DFT results

crystal; symmetry; case; theory; result
KCsS; P4/nmm; (100) slab, 7.6 Å film; DFT-HSE06; surface energy 0.25 J/m²
ZnMg2O3; P-3m1; -; a hybrid's calculation of manganese's light (HSE06 ΔSCF on r²SCAN+U's structure, scaled to measurement); energy of Mn²⁺'s emission 1.725 eV
BaSr2(PO4)2; R-3m; -; DFT-r2SCAN; "rms displacement at 298 K (Ba, c) 0.065 Å; rms displacement at 298 K (Ba, perpendicular to c) 0.095 Å; rms displacement at 298 K (Sr, c) 0.087 Å; rms displacement at 298 K (Sr, perpendicular to c) 0.092 Å; rms displacement at 298 K (P, c) 0.070 Å; rms displacement at 298 K (P, perpendicular to c) 0.072 Å"
BiZnSr2P; P21/m; at 300 K; r²SCAN+rVV10; "lattice thermal conductivity (a) 1.3 W/(m K); lattice thermal conductivity (b) 3.0 W/(m K); lattice thermal conductivity (c) 1.1 W/(m K)"